{"formula": "Y₅As₃", "sg": "P6₃/mcm, No. 193", "xc": "r²SCAN", "Y 4d orbital occupancy per atom": 2.2, "DOS-weighted average of E − E_F over occupied Y 4d states [eV]": -2.15, "As 4s orbital occupancy per atom": 1.5, "DOS-weighted average of E − E_F over occupied As 4s states [eV]": -11.42, "As 4p orbital occupancy per atom": 3.8, "DOS-weighted average of E − E_F over occupied As 4p states [eV]": -3.47}
{"formula": "VFePt₂", "sg": "P4/mmm, No. 123", "xc": "r²SCAN", "volume-normalized absorption cross section of a small nanosphere in water (400–700 nm) [μm²/μm³]": 10, "volume-normalized absorption cross section of a small nanosphere in water (700–1350 nm) [μm²/μm³]": 3.4}
{"formula": "V4AlSe8", "sg": "F-43m", "xc": "PET-OMat-S (machine-learned potential)", "bulk modulus B [GPa]": 53}
{"formula": "KLiSO4", "sg": "P63", "xc": "r²SCAN", "dimensionless Fröhlich coupling strength for electrons": 3.69, "electron-polaron binding energy E_b [meV]": 193, "electron polaron effective mass [m0]": 1.4, "Fröhlich coupling constant α for holes": 11.0, "mean LO phonon frequency ω_LO [meV]": 50}
{"formula": "Ca₃Ag₂Ge₄", "sg": "C2/m, No. 12", "xc": "r²SCAN", "avg. Im ε_inter for λ from 800 to 2500 nm": 18}
{"formula": "Ti₂WZn", "sg": "Fm3̄m, No. 225", "xc": "r²SCAN", "theoretical bandgap [eV]": 0.00}
{"formula": "tellurantimony (antimony(III) telluride)", "case": "titanium interstitial", "xc": "r2SCAN+rVV10 with HSE06 band edges", "remark": "further charges may be stable", "triple donor level (3+/2+) above E_v [eV]": 0.12, "triple donor level (3+/2+) below E_c [eV]": 0.32, "double donor level (2+/+) above E_v [eV]": 0.41, "double donor level (2+/+) below E_c [eV]": 0.03}
{"formula": "Li₂HfI₆", "sg": "R3̄, No. 148", "xc": "r2SCAN+rVV10", "E_exf per unit area [meV/Å²]": 12.7, "E_exf [meV atom⁻¹]": 63, "single-layer ionisation potential [eV]": 6.57}
{"formula": "BiSb₃Te₆", "sg": "R3̄m, No. 166", "case": "Sb 3d5/2 photoelectron line", "xc": "HSE06", "BE relative to the VBM [eV]": 526.12}
{"formula": "Mg₂Cu₃Be(101̄3) surface", "sg": "P6₃/mmc, No. 194", "xc": "PBEsol", "surface energy σ [J/m2]": 1.56}
{"formula": "CaLaGa₃O₇", "sg": "P2₁, No. 4", "xc": "r²SCAN", "energy above the hull (EAH) [meV atom⁻¹]": 0.0, "cohesive energy per atom [eV per atom]": 5.54, "D_calc [g/cc]": 4.99}
{"formula": "HfPt₂Ag", "sg": "P4/mmm, No. 123", "xc": "r²SCAN", "resistivity × MFP, worst axis [×10⁻¹⁶ Ω m²]": 30.4}
{"formula": "PaGeO₄Br", "sg": "C2/m, No. 12", "xc": "r²SCAN", "energy above the hull (EAH) [meV atom⁻¹]": 64, "cohesive energy per atom [eV per atom]": 5.86, "D_calc [g/cc]": 6.41, "DFT+SOC formation energy [eV per atom]": -2.591}
{"formula": "LaH₂ (111) [Fm3̄m] on top of SrF₂ (111) [Fm3̄m]", "xc": "r2SCAN+rVV10", "remark": "this method failed a lab check: work of separation", "work of separation (WoS) [J/m2]": 1.09}
{"formula": "HfTi2N2", "sg": "Immm", "xc": "vdW-DF3-opt2", "mean atomic volume [Å³/atom]": 12.2}
{"formula": "GaAl₃Sb₄", "sg": "P4̄3m, No. 215", "case": "conduction electrons", "xc": "r2SCAN + spin-orbit coupling", "remark": "The undoped crystal's own electrons and holes change the coefficient by 10 μV/K or more up to 10¹⁸ per cm³ at 900 K, and the second set's often at heavier doping and lower temperature too. Those values hang on the gap, and on giving electrons and holes the same relaxation time. r2SCAN usually makes a gap too narrow. HSE06 gives these bands a gap of 0.90 eV", "peak τ-scaled power factor σS²/τ at 300 K [×10¹⁰ W/(m K² s)]": 2.2, "peak τ-scaled power factor σS²/τ at 600 K [×10¹⁰ W/(m K² s)]": 11, "peak τ-scaled power factor σS²/τ at 900 K [×10¹⁰ W/(m K² s)]": 28}
{"formula": "LaAgGe₂S₆", "sg": "C2/c, No. 15", "xc": "HSE06", "theoretical bandgap [eV]": 2.51}
{"formula": "LaFeN₂(101̄0) surface", "sg": "P3₁21, No. 152", "case": "N-terminated, with LaFe beneath, from the bulk band edges", "xc": "HSE06", "surface IP [eV]": 4.45}
{"formula": "Cu2Al2SeS3", "sg": "C2", "case": "F on Se's site", "xc": "HSE06", "transition level (+/-) above E_v [eV]": 2.06, "transition level (+/-) below E_c [eV]": 0.79}
{"formula": "Ag₅AuCu₂", "sg": "I4/mmm, No. 139", "xc": "MACE-MPA-0 (machine-learned potential)", "mean atomic volume [Å³/atom]": 16.6}
{"formula": "delafossite PrCuO₂", "xc": "r²SCAN", "electron band mass [m0]": 0.64}
{"formula": "filled skutterudite LaFe₄Sb₁₂", "measured": "bulk modulus 88.9 GPa (polycrystal, experimental value quoted from Recknagel et al.)", "xc": "vdW-DF3-opt2", "bulk modulus B [GPa]": 91}
{"formula": "TlI-type tin monosulfide", "case": "+1.6% axial strain in the [010] direction", "measured": "unstrained SnS (orthorhombic, Pnma): band gap 1.08 eV", "xc": "vdW-DF-cx", "remark": "doubtful: the gap is so narrow that the bands may be crossed or inverted", "theoretical bandgap [eV]": 0.14}
{"formula": "bilayer with SnS₂ on top of HfNBr", "xc": "r2SCAN+rVV10 with HSE06 band edges", "conduction band offset E_c(SnS₂) − E_c(HfNBr) [eV]": -0.909}
{"formula": "Ti₈C₅ (011̄2) [R3̄m] on top of Au (100) [Fm3̄m], coincidence cell 4", "xc": "r2SCAN+rVV10", "work of separation (WoS) [J/m2]": 3.72, "shortest distance across the interface [Å]": 2.21, "contact potential difference Φ(Ti₈C₅) − Φ(Au) [eV]": -1.01}
{"formula": "CsHoCdTe₃", "sg": "Cmcm, No. 63", "case": "holmium-on-cadmium antisite defect", "xc": "HSE06", "remark": "further charges may be stable; 4f levels left out", "donor level (+/0) above E_v [eV]": 1.87, "donor level (+/0) below E_c [eV]": 0.32}
{"formula": "Cs₂Mo₃O₉(SeO₃)", "sg": "P6₃, No. 173", "case": "at T = 300 K", "xc": "r²SCAN", "median group velocity of heat-carrying phonons along the direction of lowest thermal conductivity [km/s]": 1.5, "κ-weighted median phonon lifetime for transport along the least conductive direction [ps]": 9.2}
{"formula": "Ir₅CoAl₄", "sg": "P4/mmm, No. 123", "xc": "LDA", "remark": "doubtful: it includes the strain energy of another functional's geometry", "ΔE_f [eV per atom]": -0.67}
{"formula": "NiSbTe₃", "sg": "C2/m, No. 12", "xc": "r2SCAN+rVV10", "interband ε_2 at 3 eV": 14, "interband ε_2 at 5 eV": 5.4}
{"formula": "Tl2CuGeCl6", "sg": "Fm-3m", "xc": "r²SCAN", "minimum copper–chlorine bond distance d_min [Å]": 2.44, "minimum germanium–chlorine bond distance d_min [Å]": 2.51, "minimum thallium–chlorine bond distance d_min [Å]": 3.50}
{"formula": "C₁₀H₁₄N₂O₆S₂", "sg": "P2₁/c, No. 14", "xc": "r2SCAN+rVV10", "electron band mass [m0]": 4.00}
{"formula": "Ta2Pd9Au", "sg": "P4/mmm", "xc": "r²SCAN", "theoretical bandgap [eV]": 0.00}